zinc-blende gallium phosphide (F-43m) was studied in r²SCAN, where its bulk elastic modulus equals 88 GPa. As measured, it has a bulk modulus of 88.7 GPa.
Al3Sc(111) on LiYF4(112) (scheelite structure) was studied in r2SCAN+rVV10 with HSE06 band edges, where its φBn equals 3.36 eV.
SrCaBi2 (P4/mmm) was studied in r2SCAN+rVV10, where its worst-axis ρ0λ equals 129 ×10⁻¹⁶ Ω m².
Within r2SCAN+U, AlVO3 (P-1) is found to have an E(VB) − E(VB−1) in the spin channel of the valence-band maximum of 0.02 eV.
Cs2MnI5 (P4/mmm) was studied in r2SCAN+U+rVV10, where its nearest-neighbour Mn–I distance equals 2.81 Å and its nearest-neighbour Cs–I distance equals 3.97 Å.
Pt2Al3 (P-3m1) (at 300 K) was studied in r²SCAN, where its median free path ℓ of the phonons that carry heat equals 77 nm, its median phonon group velocity (heat-carrying modes) equals 2.7 km/s and its median lifetime of heat-carrying phonons equals 23 ps.
Within r2SCAN+rVV10 shifted to the HSE06 gap, C11H8AuCl2N (Cc) is found to have a photon energy at which the direct absorption coefficient reaches 1 μm⁻¹ of 3.55 eV, a theoretical onset energy in excess of the band gap Eg of 0.11 eV, a photon energy at which the direct absorption coefficient reaches 10 μm⁻¹ of 3.74 eV, an absorption coefficient at 589 nm from direct transitions of 0.00 per μm and an ideal solar cell efficiency for a 0.5 μm thick absorber with direct absorption only of 1.1 %.
Within r2SCAN+rVV10, Na3Dy2AcTe6 (C2/m) is found to have an effective mass of electrons of 0.47 m₀.
Within MGGAC, WMo3Se8 (P-6m2) (-2% biaxial strain in the (0001) plane) (remark: doubtful) is found to have a reciprocal of the direction-averaged inverse hole effective mass of 1.225 m₀.
Pr2ZnGeO6 (R-3) was studied in r²SCAN, where its effective mass of electrons equals 0.52 m₀.
Within r2SCAN+rVV10, Ca (111)/KLaTe2 (0001), fit 2 (remark: this method failed a lab check: work of separation) is found to have an ideal work of separation of 0.150 J m⁻².
barium disilicide (P4332) (+1.5% uniaxial strain along [001], other dimensions held) was studied in vdW-DF3-opt2, where its theoretical energy band gap equals 0.0 eV. Experimentally, unstrained BaSi2 (Pnma) has a band gap of 1.24 eV (diffuse reflectance).
Within r²SCAN, Sc2CrFeSi2C (Cm) is found to have an EFG tensor eigenvalue Vzz for C of -2.74 ×10²¹ V/m² and a η of the EFG at C of 0.50.
Within r²SCAN, TaTe2 on Ge (111) is found to have a specific interface energy γi of 0.60 J m⁻².
CeCuAl3 (Fmm2) was studied in r²SCAN (remark: doubtful), where its atomic volume equals 19 Å³/atom.
eldfellite-type NaV(SO4)2 was studied in r2SCAN+U, where its formation energy from the elements equals -1.9 eV/atom.
Within r²SCAN, La7Ga3N2 (Cmmm) is found to have a worst-axis ρ0λ of 27.1 ×10⁻¹⁶ Ω m².
LiGa(NH2)4 (P21) was studied in r2SCAN+rVV10, where its elastic stiffness constant C44 equals 11.5 GPa, its elastic stiffness constant C55 equals 7.1 GPa, its elastic stiffness constant C66 equals 12.6 GPa, its elastic stiffness constant C15 equals 4.9 GPa, its elastic stiffness constant C25 equals -0.3 GPa and its elastic stiffness constant C35 equals -0.7 GPa.
Within r2SCAN+U, CoIn2TeO8 (Cmmm) (at 300 K) is found to have a grain-interior phonon thermal conductivity parallel to a at 100 nm grain size of 8.1 W m⁻¹ K⁻¹, a b-axis lattice thermal conductivity of a single 100 nm grain of 6.2 W m⁻¹ K⁻¹ and a phonon thermal conductivity in the c direction inside one 100 nm grain of 7.4 W m⁻¹ K⁻¹.
Within HSE06+SOC, electrons in calcium selenate (Cmce) is found to have a maximum power factor divided by relaxation time at room temperature of 3.0 ×10¹⁰ W/(m K² s), a maximum power factor divided by relaxation time at 600 K of 8.3 ×10¹⁰ W/(m K² s) and a maximum power factor divided by relaxation time at 900 K of 15 ×10¹⁰ W/(m K² s).
Within r²SCAN, MgZrCo2 (P4/mmm) is found to have a nearest-neighbour Zr–Co distance of 2.69 Å and a nearest-neighbour Mg–Co distance of 2.75 Å.
Within r2SCAN+rVV10, ScSbSe3 (P21/m) (at 300 K) is found to have a median velocity of phonons carrying heat along the best-conducting direction of 1.6 km/s and a median τ of heat-carrying phonons along the κ_max direction of 16 ps.
LaMg2 (100)/LaOBr (001) was studied in r2SCAN+rVV10, where its shortest interatomic distance across the interface equals 3.18 Å and its interface dipole equals -0.19 eV.
Within r²SCAN, strontium scandate (Fd-3m) is found to have a bulk elastic modulus of 138 GPa.